DFT results

1. monoclinic SnTiS2Se2 (Cm), two-dimensional structure, 2 layers thick: LDA (remark: doubtful: it includes the strain energy of another functional's geometry) cleaving energy 0.2 J m-2
2. 2H-GaCuO2 (P63/mmc): AM05 average volume per atom 11 Å³ per atom; vs observed: GaCuO2 (R-3m): volume = 11.32 Å³/atom (diffraction)
3. zinc-blende AlAs (F-43m), ε_[111] = -2%, uniaxial: HSE06@PBE calculated direct gap E_g,dir 2.702 eV; vs observed: unstrained AlAs (zincblende, F-43m): smallest direct gap = 3.02 eV (300 K)
4. B1 NbC: PBEsol theoretical density 7.922 g/cc, mean NN distance 2.224 Å, cell length a 4.447 Å, mean Nb-site bond distance (CN = 6) 2.224 Å; vs observed: density = 7.85 g/cm³ (face-centred cubic, theoretical density), a = 4.471 Å (NaCl type, powder, 301 K, X-ray diffraction)